DFT results

Crystal	Space group	Case	Functional	Remark	Result	experimental value
rocksalt zirconium(III) nitride	-	-	PET-OMat-S (machine-learned potential)	-	volume 12.1 Å³ per atom	volume = 11.99 Å³/atom (diffraction)
NiPdPt$_2$O$_6$	Immm	-	r2SCAN+U	the magnetic order is undecided	largest atomic moment 1.74 μB; magnetisation 0.11 T; lead of parallel spins over the best other order 0.0 meV per magnetic atom	-
Cu3Au-type Pt$_3$Pb	-	-	LDA	-	volume 16.6 Å³ per atom	volume = 16.71 Å³/atom (diffraction)
M'-yttrium orthotantalate	P2/c	biaxially strained by +0.5% in the (100) plane	PBEsol	-	mean electron mass 1.71 electron masses	-
Tb5Al4C6H2	R-3m	-	r2SCAN, with faces that a learned potential relaxed and DFT didn't	-	formation energy of a 5 nm particle, from slabs that a learned potential relaxed and DFT didn't -0.368 eV per atom	-
Tl PKA in InSb (ε = −2.5%)	-	-	PBEsol with the dimer method	-	barrier against return 0.995 eV	-
ordered In$_{0.5}$Ga$_{0.5}$N	P3m1	biaxially strained by -1% in the (0001) plane	PBE	-	volume 13.7 Å³ per atom	-
BaBe$_2$As$_2$	I4/mmm	-	r2SCAN+rVV10	-	density 5.18 g/cm³; cohesive energy 4.02 eV/atom	-
TiSiTe	P4/nmm	-	rev-vdW-DF2	-	energy of formation -0.64 eV per atom	-
ZrPd$_2$Si$_2$	I4/mmm	-	PBEsol	-	elastic constant C33 285.7 GPa; elastic constant C44 66.72 GPa; Poisson's ratio (Hill average) 0.344; longitudinal speed of sound in a polycrystal 5.799 km/s; transverse speed of sound in a polycrystal 2.826 km/s; elastic Debye temperature 378.7 K	-
PbYCuS$_3$	Cmcm	-	HSE06	-	theoretical band gap 2.48 eV	-
strontium diiodide	P2$_1$/c	-	vdW-DF3-opt2	-	energy of formation -1.74 eV per atom	SrI2 (Pbca): formation enthalpy = -561.49 kJ/mol (single crystal, 298.15 K, solution calorimetry)